Task: estimate the r²SCAN+U result for CsPu3F9 [P-6m2].
Answer: field gradient Vzz (Cs) -2.35 ×10²¹ V/m², field gradient's asymmetry (Cs) 0.01, quadrupole coupling size (Cs) 0.195 MHz and highest NQR line (Cs) 0.042 MHz

Task: estimate the RPBE result for half-Heusler HfPtSn.
Answer: volume 22 Å³/atom
Experiment gives it a volume of 20.94 Å³/atom (diffraction).

Q: What does r2SCAN meta-GGA give for rhombohedral MgPdF₆ [No. 148]?
A: The strongest infrared line is 592 cm-1, the strongest infrared line's intensity is 877 km/mol, the total infrared intensity is 2236 km/mol and the highest polar longitudinal frequency is 676 cm-1.

Task: estimate the DFT-LDA result for trigonal CsCaSbCl₆ [No. 149] (remark: doubtful: it relaxed to a cell whose proportions differ from the given one's by over 8%).
Answer: hole mass (harmonic mean over directions) 1.768 m_e

Q: What does r²SCAN with HSE06 band edges give for F substituting for O in triclinic YCuW₂O₈ [No. 2] (2i, frac. coords. 0.49 0.27 0.07, growth conditions minimizing the defect's E_form)?
A: The formation energy with Fermi level at valence band top (charge +1) is 0.34 eV, the formation energy with Fermi level at valence band top (charge 0) is 1.75 eV and the formation energy with Fermi level at valence band top (charge -1) is 4.79 eV.

Task: estimate the r²SCAN+rVV10 result for monoclinic C₇H₅N₃S₂ [No. 14].
Answer: formation energy 0.1 eV/atom

Task: estimate the r2SCAN meta-GGA result for triclinic Fe₃Ga₂Si₃ [No. 2].
Answer: computed least direct gap 0.36 eV

Task: estimate the r2SCAN meta-GGA result for orthorhombic HfZr₂RhAu₂Al₃ [No. 38].
Answer: interband ε2 (0.5 eV) 40, interband ε2 (0.75 eV) 31, interband ε2 (1 eV) 30, interband ε2 (1.25 eV) 30, interband ε2 (1.5 eV) 28 and interband ε2 (2 eV) 19

Task: estimate the r2SCAN meta-GGA result for FeSi-type PtAl.
Answer: plasma frequency 2.91 eV, rms Fermi velocity 5.85 ×10⁵ m/s and resistivity times mean free path 37.0 ×10⁻¹⁶ Ω m²

Q: What does r²SCAN with HSE06 band edges give for H at an interstitial site in orthorhombic Ca₃AlP₃ [No. 62] (defect formation energy minimized over growth conditions)?
A: The formation energy with Fermi level at valence band top (charge +1) is 0.19 eV and the formation energy with Fermi level at valence band top (charge -1) is 2.45 eV.

Task: estimate the r²SCAN+rVV10 and r²SCAN result for KTcCl3 [C2/c].
Answer: strongest infrared line 310 cm-1, strongest infrared line's intensity 133 km/mol, total infrared intensity 435 km/mol and highest polar longitudinal frequency 401 cm-1

Q: What does r2SCAN meta-GGA give for monoclinic Ca₃Hf₂TiAs₆ [No. 12]?
A: The formation energy is -1.3 eV/atom.

Q: What does HSE06 hybrid DFT give for the (11-20) facet of trigonal CsKCd₂Sb₂ [No. 164] (film thickness 9.6 Å)?
A: The computed smallest direct gap is 1.417 eV.

Task: estimate the r²SCAN+rVV10 result for NiSi₂(111) on top of CrB(111).
Answer: work of separation 3.01 J/m², shortest distance across 2.01 Å and contact potential -0.49 eV

Q: What does r2SCAN meta-GGA give for orthorhombic SrMg₂Au₃ [No. 63]?
A: The computed band gap with spin-orbit coupling is 0.00 eV.

Q: What does r2SCAN meta-GGA give for monoclinic MgAl₃GeN₅ [No. 4]?
A: The formation energy is -1.3 eV/atom.

Q: What does r²SCAN+rVV10 give for NiCuBi [Fm-3m]?
A: The volume is 17 Å³/atom.

Q: What does HSE03 give for cubic Ti₃AlC [No. 221] ((001) in-plane biaxial strain of +2.4%)?
A: The lowest optical phonon at the zone centre (negative if imaginary) is 203.8 cm⁻¹.

Q: What does r²SCAN+rVV10 give for Sb2S3 [C2/m]?
A: The electron density of states mass is 0.34 m_e, the effective density of conduction states at 300 K is 5e+18 per cm³, the distance to the next conduction band is 0.41 eV, the hole mass is 0.96 m_e, the hole density of states mass is 1.6 m_e and the effective density of valence states at 300 K is 5.1e+19 per cm³.

Q: What does r2SCAN meta-GGA give for monoclinic Rh₂CuAl₈ [No. 12]?
A: The colour CIELAB (L*) is 79, the colour CIELAB (a*) is 1, the colour CIELAB (b*) is -1 and the colour CIELAB (C*) is 1.

Q: What does r2SCAN meta-GGA give for a neutral Pb-on-Cd antisite in Cs3RbCd2Pb2 [Pm] (32-atom cell)?
A: The mean outward shift of the defect site's first shell of neighbours is 0.036 Å and the largest shift of a host atom is 0.273 Å.

Task: estimate the r²SCAN+rVV10 result for triclinic Cu₂C₄N₂H₄SI₂ [No. 2].
Answer: nearest neighbours (N–H) 1.02 Å, nearest neighbours (C–H) 1.08 Å, nearest neighbours (C–N) 1.34 Å, nearest neighbours (C–S) 1.70 Å, nearest neighbours (Cu–N) 2.02 Å and nearest neighbours (Cu–S) 2.26 Å

Q: What does r²SCAN+rVV10 shifted to the HSE06 gap give for rhombohedral Tl₂CeBr₆ [No. 148]?
A: The computed onset above band gap is 0.17 eV, the onset of direct absorption at 10 per μm is 2.78 eV, the direct absorption at 589 nm is 0.00 per μm and the efficiency of an ideal solar cell 0.5 μm thick by direct absorption is 11.5 %.

Task: estimate the HSE06 hybrid DFT result for monoclinic Pr₅Fe₂O₁₂ [No. 12] (remark: 4f levels left out).
Answer: computed gap of one spin 2.74 eV

Task: estimate the r²SCAN+rVV10 result for Ta(100) on top of Xe(100) (remark: this method failed a lab check: work of separation).
Answer: work of separation 0.174 J/m²

Task: estimate the HSEsol result for the (100) surface of RbCuO2 [C2/c] (15.9 Å film).
Answer: computed smallest direct gap 2.263 eV

Task: estimate the r²SCAN+rVV10 shifted to the HSE06 gap result for trigonal Ge₂As₂Se₅ [No. 164].
Answer: computed onset above band gap 0.01 eV, onset of direct absorption at 10 per μm 0.87 eV, direct absorption at 589 nm 100 per μm and efficiency of an ideal solar cell 0.5 μm thick by direct absorption 24.4 %

Task: estimate the r²SCAN+U+rVV10 result for KMnPuBr6 [P-31c].
Answer: computed band gap 1.1 eV

Task: estimate the PET-OMat-S (machine-learned potential) result for gamma′-trinickel aluminide (under uniaxial strain of +2% in the [001] direction).
Answer: lowest optical phonon at the zone centre (negative if imaginary) 201.1 cm⁻¹

Q: What does r²SCAN+rVV10 give for the (001) surface of Ag2HgSnS4 [I-42m] (ending in half a plane of Ag over 2 S, from the bulk band edges)?
A: The surface ionization energy is 5.3 eV.

Q: What does r2SCAN meta-GGA give for cubic ordered Mg₃As₁.₅P₀.₅ [No. 206]?
A: The density is 2.90 g/cm³, the energy above competing phases is 3 meV/atom and the cohesive energy is 3.03 eV/atom.

Task: estimate the HSE06 hybrid DFT result for the (10-10) facet of trigonal LaInIrO₆ [No. 163] (top layer In (out of InIrO₂), then 2 O, IrO₂ (out of InIrO₂), 2 O, 2 La, 2 O and InIrO₂, from the bulk band edges).
Answer: surface electron affinity 4.4 eV